Crystal  Symmetry  System  expt.  Theory  Remark  Result
Al2Te5  C2/m  -  -  r2SCAN+rVV10  -  phonon cutoff frequency 389 cm-1; mean vibrational frequency 145 cm-1; Θ<sub>D</sub> from the first moment of the phonon DOS 278 K; largest gap in the vibrational density of states (VDOS) 82 cm-1; zero-point vibrational energy (ZPVE) 27.0 meV per atom; isochoric specific heat capacity (298 K) 0.238 kJ/(kg K)
Pt5Cu  Cmmm  -  -  DFT-r2SCAN  -  partial DOS of Pt 5d states at E<sub>F</sub> per eV and Pt atom 0.93; partial DOS of Cu 3d states at E<sub>F</sub> per eV and Cu atom 0.30
Ba<sub>2</sub>Pt<sub>4</sub>AgZn<sub>3</sub>  P-4m2, tetragonal  -  -  DFT-r2SCAN  -  Drude plasma energy ħΩ_p 3.62 eV; Fermi-surface rms average of v<sub>F</sub> 7.06 ×10⁵ m/s; figure of merit ρ<sub>0λ</sub> 28.6 ×10⁻¹⁶ Ω m²; minimum plasma energy ħω_p 2.76 eV; maximum Drude plasma frequency 3.98 eV; figure of merit ρλ along the optimal transport axis 24.3 ×10⁻¹⁶ Ω m²
CsSnS<sub>3</sub>  P-1, triclinic  -  -  r2SCAN+rVV10  -  bulk modulus K 19 GPa
CdBe<sub>3</sub>Se<sub>4</sub>  Pmn2<sub>1</sub>, orthorhombic  carriers: holes  -  PBEsol, with the gap widened to HSE06's  -  ε<sub>∞</sub> (scissor-corrected to the HSE06 gap) 5.7; static dielectric constant ε<sub>0</sub> with a scissor correction to the HSE06 gap 8.2
CsZnAs  P-6m2, hexagonal  -  -  r2SCANh  -  computed E<sub>g</sub> (direct) 1.300 eV
Fe<sub>2</sub>Ni<sub>3</sub>Pt<sub>2</sub>  C2/m, monoclinic  -  -  DFT-r2SCAN  -  logarithmic derivative of the magnetic moment with respect to volume 0.57; K 211 GPa
GeSeS  P2<sub>1</sub>/c, monoclinic  nitrogen-for-sulfur substitution, growth conditions giving the lowest defect formation energy  -  r2SCAN+rVV10 with HSE06 band edges  -  defect formation energy at the valence band maximum (q = +1) 2.57 eV; defect formation energy at the valence band maximum (q = 0) 2.98 eV; defect formation energy at the valence band maximum (q = -1) 3.87 eV
Au<sub>7</sub>P<sub>10</sub>I  P-31m, trigonal  -  -  r2SCAN shifted to the HSE06 gap  -  computed absorption onset energy minus bandgap 0.22 eV; direct absorption onset at α = 10 μm⁻¹ 1.71 eV; direct absorption coefficient at 589 nm 18 per μm; photovoltaic efficiency limit of a 0.5 μm film from direct optical transitions 24.9 %
La<sub>4</sub>YN<sub>5</sub>  I4, tetragonal  at T = 300 K  -  DFT-r2SCAN  -  phonon thermal conductivity along the a axis 4.0 W/(m K); κ<sub>L</sub> along b 4.0 W/(m K); lattice thermal conductivity κ<sub>l</sub> in the c direction 3.5 W/(m K)
La2Pd2Ge  C2/c  -  -  DFT-r2SCAN  -  unscreened Drude plasma frequency ħω_p 1.58 eV; smallest principal Drude plasma energy ħω_p 1.08 eV; lowest plasmon energy 11.99 eV; percentage of solar radiation absorbed by an opaque slab 46 %; visible transmittance T<sub>vis</sub> at a film thickness of 10 nm 25 %; width of the hyperbolic frequency range 0.00 eV
Na<sub>4</sub>BaP<sub>2</sub>  R-3m, rhombohedral  -  -  r2SCAN+rVV10  -  V<sub>zz</sub> at the Ba nucleus 1.57 ×10²¹ V/m²; EFG asymmetry parameter η at the Ba site 0.00; absolute value of eQV_zz/h at the barium nucleus 8.98 MHz; highest pure quadrupole resonance frequency of barium 4.49 MHz; V<sub>zz</sub> at the P nucleus 1.07 ×10²¹ V/m²; EFG asymmetry parameter η at the P site 0.00
CrB-type VB  -  -  resistivity 35 μΩ cm (approximate)  DFT-r2SCAN  -  resistivity at 300 K with current parallel to a 14 μΩ-cm; ρ (I ∥ b) at 300 K 8.9 μΩ-cm; c-axis resistivity at 300 K 9.0 μΩ-cm
V7Au  Pm-3  -  -  DFT-r2SCAN  -  average net Bader charge per V atom 0.30 e; average net Bader charge per Au atom -2.07 e
Pd14CuBi  Amm2  -  -  DFT-r2SCAN  -  product of resistivity and electron mean free path along the least favourable axis 19.7 ×10⁻¹⁶ Ω m²; spin polarization of the current 1 %
CuZnF<sub>5</sub>  P2<sub>1</sub>/c, monoclinic  -  -  DFT-r2SCAN  -  shear modulus G 21.5 GPa; modulus of elasticity in tension 57.2 GPa; Poisson's ratio ν 0.33; density ρ 4.61 g/cc; K 50.0 GPa; universal elastic anisotropy (A<sub>U</sub>) 4.8
RbPaI<sub>6</sub>  C2/m, monoclinic  -  -  r2SCAN+rVV10 shifted to the HSE06 gap  -  computed absorption onset energy minus bandgap 0.17 eV; direct absorption onset at α = 10 μm⁻¹ 2.94 eV; direct absorption coefficient at 589 nm 0.00 per μm; photovoltaic efficiency limit of a 0.5 μm film from direct optical transitions 11.2 %
C  Fd-3m  Ag on C's site  -  r2SCAN with HSE06 band edges  -  relaxation energy for hole capture in charge state -1 0.15 eV; mean phonon energy of the q → q + 1 hole-capture transition with q = -1 87 meV; lower limit of the Huang-Rhys parameter for hole capture at q = -1 1.7; free-to-bound emission linewidth at 300 K (hole capture in charge state -1) 0.27 eV
ZnInGaTeS<sub>3</sub>  P1, triclinic  -  -  r2SCAN+rVV10 and r2SCAN  signs depend on the cell's orientation  piezoelectric stress constant (e<sub>31</sub>) 0.03 C/m2; piezoelectric stress constant (e<sub>32</sub>) -0.09 C/m2; piezoelectric stress constant (e<sub>33</sub>) -0.01 C/m2; piezoelectric stress constant (e<sub>34</sub>) 0.05 C/m2; piezoelectric stress constant (e<sub>35</sub>) 0.07 C/m2; piezoelectric stress constant (e<sub>36</sub>) -0.23 C/m2
V<sub>2</sub>CoRh<sub>3</sub>  Cmmm, orthorhombic  -  -  r2SCAN with spin–orbit coupling  -  orbital magnetic moment of vanadium with spins along the b axis -0.014 μ_B; orbital magnetic moment of cobalt with spins along the b axis 0.070 μ_B; V orbital magnetic moment (spin quantization axis along a) -0.010 μ_B; Co orbital magnetic moment (spin quantization axis along a) 0.075 μ_B
ordered AlP<sub>0.75</sub>Sb<sub>0.25</sub>  R3m, rhombohedral  -  -  PET-MAD-S 1.6 (machine-learned potential)  -  mean phonon thermal conductivity κ<sub>ph</sub> at a temperature of 300 K 30.29 W/(m K); lattice thermal conductivity perpendicular to the c axis at 300 K 39.86 W/(m K); lattice contribution to the c-axis thermal conductivity at 300 K 11.16 W/(m K); mean phonon thermal conductivity κ<sub>ph</sub> at 300 K, excluding phonon-isotope scattering 30.52 W/(m K)
SrB<sub>2</sub>O<sub>4</sub>  Pbcn, orthorhombic  nitrogen-for-oxygen substitution, Wyckoff position 8d at (0.21, 0.35, 0.15)  -  r2SCAN with HSE06 band edges  -  (+/0) CTL above the VBM 0.74 eV; (+/0) CTL below the CBM 6.09 eV; (0/-) CTL above the VBM 3.00 eV; (0/-) CTL below the CBM 3.83 eV
C2H6ClN5O4  P-1  -  -  r2SCAN+rVV10  -  hull distance 556 meV per atom; cohesive energy (E<sub>coh</sub>) 3.90 eV/atom; density ρ 1.96 g/cc
Rh<sub>2</sub>SiSb  P2<sub>1</sub>/m, monoclinic  -  -  DFT-r2SCAN  -  bulk modulus K 169 GPa
Au<sub>2</sub>Ga<sub>2</sub>SeTe<sub>3</sub>  C2, monoclinic  -  -  DFT (LDA)  -  formation energy from the elements -0.21 eV/atom
K2CN2  C2/m  -  -  DFT-r2SCAN  -  electron Fröhlich parameter α<sub>e</sub> 3.70; electron polaron stabilization energy 148 meV; e⁻ polaron eff. mass 1.6 m₀; hole Fröhlich parameter α<sub>h</sub> 9.75; ⟨ħω_LO⟩ 38 meV
Ta<sub>2</sub>Nb<sub>2</sub>Tc  I4/mmm, tetragonal  -  -  DFT-r2SCAN  -  mean atoms-in-molecules (AIM) basin volume for Ta 16.4 Å³; mean atoms-in-molecules (AIM) basin volume for Nb 17.0 Å³; mean atoms-in-molecules (AIM) basin volume for Tc 18.8 Å³
ordered Hg<sub>0.25</sub>Cd<sub>0.75</sub>Se  P-43m, cubic  negative charge carriers (e⁻)  -  r2SCAN with spin–orbit coupling  The undoped crystal's own electrons and holes change the coefficient by 10 μV/K or more up to 10¹⁸ per cm³ at 900 K, and the second set's often at heavier doping and lower temperature too. Those values hang on the gap, and on giving electrons and holes the same relaxation time. r2SCAN usually makes a gap too narrow. HSE06 gives these bands a gap of 0.94 eV  thermoelectric power at 300 K and a carrier density of 1e+18 cm⁻³ -156 μV/K; thermoelectric power at 300 K and a carrier density of 1e+19 cm⁻³ -51 μV/K
YNiBi<sub>2</sub>  P4/nmm, tetragonal  -  -  DFT-r2SCAN  -  CIE 1976 lightness 78; a* coordinate in CIELAB color space -8; CIELAB b* 5; colour coordinate C* (CIELAB) 9
Bi2MgPtO6  P21/c  -  -  r2SCAN shifted to the HSE06 gap  -  zero-frequency electronic refractive index 2.48; electronic dielectric constant 6.15; index of refraction n for 589 nm light 2.61; zero-frequency electronic birefringence Δn(0) 0.156; birefringence at a wavelength of 589 nm 0.195; ν<sub>d</sub> 14
CrSi2-type TaGe<sub>2</sub>  -  -  volume 15.79 Å³/atom (diffraction)  DFT-HSE06  -  cell volume per atom 16.0 A^3/atom
AlGaO2Cl2  Pmm2  -  -  DFT (LDA)  without LO-TO splitting  highest-frequency Γ mode without LO–TO splitting 782 cm-1